DFT results

With time-dependent LDA, we obtain for delafossite silver aluminate (space group R-3m, rhombohedral) a position of the main maximum of −Im(1/ε) in TD-DFT of 24.4 eV.
With DFT (PBE), we obtain for AlScMgS4 (space group I-4, tetragonal) a D_calc of 2.18 g cm⁻³ and an E_coh of 4.41 eV per atom.
Calculations on Hf2Ge (space group I4/mcm) (at 9 GPa) with DFT (PBEsol) yield an atomic volume of 17.7 Å³ per atom.
Calculations on Hg2Li10O7 (space group Fmm2, orthorhombic) with r2SCAN meta-GGA yield an atomic volume of 10.2 Å³ per atom.
With DFT (PBEsol), we obtain for NiCr3Sb4 (space group P-3m1, trigonal) a theoretical bandgap of 0.00 eV.
With DFT (PBEsol), we obtain for tetragonal lead titanate (-0.8% isotropic strain within the (001) plane) a minimum optical phonon frequency ω_min at the Γ point (imaginary modes negative) of 97.17 cm-1, a Tr(κL)/3 at 300 K of 5.267 W/(m·K), a κL perpendicular to c at 300 K of 6.193 W/(m·K), a c-axis lattice thermal conductivity at 300 K of 3.416 W/(m·K) and an average lattice thermal conductivity of the isotopically pure crystal at 300 K of 5.278 W/(m·K). As measured, unstrained PbTiO3 (P4mm) has a thermal conductivity of 2 W/(m K) (single crystal) and a thermal conductivity of 5.03 W/(m K) (300 K).
Calculations on SnLi (space group P2/m, monoclinic) with DFT (PBE) yield a D_calc of 5.00 g cm⁻³, an E_compound − E_competing phases of -36 meV per atom, an E_coh of 2.72 eV per atom and an electronic density of states at the Fermi level N(EF) of 0.29 per eV per atom.
With r2SCAN meta-GGA, we obtain for NiAuSn8 (space group C222) (-1% biaxial strain in the (001) plane) an average DOS within approximately ±0.2 eV of the Fermi level of 0.358 states/eV per atom, an elastic strain energy of 2.247 meV per atom and an average in-plane stress (tensile positive) of -1.512 GPa.